Simulation summary

Compound, Space group, System, Theory, Remark, Result, lab value
LiEu3O4, Pnma, -, DFT-r2SCAN, -, worst-axis resistivity scaling figure of merit ρ_0 × λ 139 ×10⁻¹⁶ Ω m²; spin polarization of the current 100 %, -
"a-HfSiO4–crystalline Pd3Zr interface, with 4.5 interfacial O atoms per nm²", -, -, r2SCAN with HSE06 band edges, a learned potential made the glass; doubtful, p-type Schottky barrier height 3.994 eV, -
orthorhombic SbAsSe3, "Pnma, orthorhombic", point defect Sn(As), r2SCAN+rVV10 with HSE06 band edges, further charges may be stable, "0–0 transition energy for hole capture starting from charge state -1 0.69 eV; lattice reorganization energy λ (h⁺ capture, initial q = -1) 0.19 eV; average phonon energy ⟨ħω⟩ for hole trapping at a defect of charge -1 17 meV; lower bound on the HR factor for hole capture at charge -1 11.1; classical energy barrier for hole capture by multiphonon emission at charge -1 0.34 eV; luminescence band maximum for radiative capture of a hole by the defect with charge -1 0.50 eV", -
rhombohedral sodium scandium aluminum sulfide (Na4Sc3AlS8), "R-3m, rhombohedral", -, DFT-r2SCAN, -, mean atomic volume 19.6 Å³/atom, -
cubic iron rhodium germanide (FeRh2Ge), "Fm-3m, cubic", -, SevenNet-0 (machine-learned potential), -, E_form -0.37 eV atom⁻¹, -
orthorhombic aluminum vanadium oxide (AlVO4), "Cmcm, orthorhombic", -, DFT-HSE06, -, "calculated smallest direct band-gap energy E_g,dir 4.75 eV; calculated E_g^SOC 4.75 eV", -
orthorhombic lanthanum scandium sulfide (LaScS3), "Pnma, orthorhombic", calculated at 300 K, DFT-r2SCAN, -, size of cubic forces relative to harmonic forces in per cent for classical thermal motion 17; percentage of the inverse lifetime of heat-carrying phonons due to four-phonon collisions 9; percentage contribution of tunneling to thermal conductivity 12, -
FrLiF2, C2/c, -, DFT-r2SCAN, -, average QTAIM atomic volume of Fr 37.5 Å³; average QTAIM atomic volume of Li 2.9 Å³; average QTAIM atomic volume of F 17.3 Å³, -
TaCoRh, C2/m, -0.5% biaxial strain in the (001) plane, DFT-PBEsol, -, lowest optical-branch frequency at the BZ center (negative for an imaginary mode) 108.5 cm⁻¹, -
tetragonal V-Ru-Rh compound V5Ru4Rh, "P4/mmm, tetragonal", -, DFT-r2SCAN, -, average QTAIM atomic volume of V 9.4 Å³; average QTAIM atomic volume of Ru 17.7 Å³; average QTAIM atomic volume of Rh 17.9 Å³, -
"TiAl(101)/GaPO4(10-12), coincidence cell 2", -, -, r2SCAN+rVV10, -, shortest nearest-neighbour distance across the interface 1.97 angstrom; interface dipole Δ -1.65 eV, -
monoclinic Gd5O4(TeO3)2Br3, "C2/m, monoclinic", -, DFT-r2SCAN, -, net magnetization 0.00 μB/atom, -
antiperovskite Co4N, -, "(111) biaxial strain, ε = -3%", AM05, -, mean atomic volume 9.6 Å³/atom, -
Na16In4GeTe12, I23, -, DFT-HSE06, -, E_form -0.85 eV atom⁻¹, -
tetragonal Tl5IF8, "I-4, tetragonal", -, DFT-r2SCAN, -, average QTAIM atomic volume of Tl 29.6 Å³; average QTAIM atomic volume of I 25.1 Å³; average QTAIM atomic volume of F 15.7 Å³, -
orthorhombic barium rhodium silicide (BaRh5Si3), "Cmcm, orthorhombic", -, DFT-r2SCAN, -, Ba 5d PDOS at E_F (states/eV/Ba atom) 0.51; Rh 4d PDOS at E_F (states/eV/Rh atom) 0.99; Si 3p PDOS at E_F (states/eV/Si atom) 0.40, -
cubic Mo-Rh compound Mo3Rh, "Pm-3n, cubic", -, rMS-RPBEl, -, E_form 0.00 eV atom⁻¹, -
monoclinic Pt-Zn compound Pt3Zn8, "C2/m, monoclinic", -, DFT-r2SCAN, -, mean atomic volume 14.0 Å³/atom, -
BaPd5, P6/mmm, "(10-11) surface, ending in BaPd2 over Pd and, on the other side, ending in Pd over Pd and Pd", DFT-r2SCAN, -, γ_avg 1.34 J/m²; isotropic part of the mean tensile surface stress 1.3 N/m, -
Cu2ZnSnSe4, I-42m, -, DFT-HSE06, -, calculated energy band gap 0.61 eV, Cu2ZnSnSe4 (kesterite): band gap 1.0 eV (direct)
orthorhombic SiO2, "C222, orthorhombic", -, DFT-r2SCAN, -, E_form -3.01 eV atom⁻¹, "SiO2 (P3221): formation enthalpy -910.6 kJ/mol (298.15 K, CODATA key value)"
rhombohedral ZnMnTeSe, "R3m, rhombohedral", -, r2SCAN+rVV10 and HSE06, -, ν of the strongest IR band 214 cm⁻¹; integrated intensity of the strongest infrared absorption band 237 km/mol; total IR intensity 608 km/mol; largest ω_LO among the polar modes 241 cm⁻¹, -
monoclinic scandium hafnium titanium nitride (Sc2Hf3TiN6), "C2/m, monoclinic", -, DFT-r2SCAN, -, magnitude of the Ti quadrupole coupling constant 2.91 MHz; highest zero-field quadrupole resonance frequency of the Ti nuclei 0.624 MHz, -
orthorhombic hafnium niobium nickel germanide (Hf2NbNi4Ge4), "Immm, orthorhombic", -, MACE-MPA-0 (machine-learned potential), -, bulk modulus B_0 174 GPa, -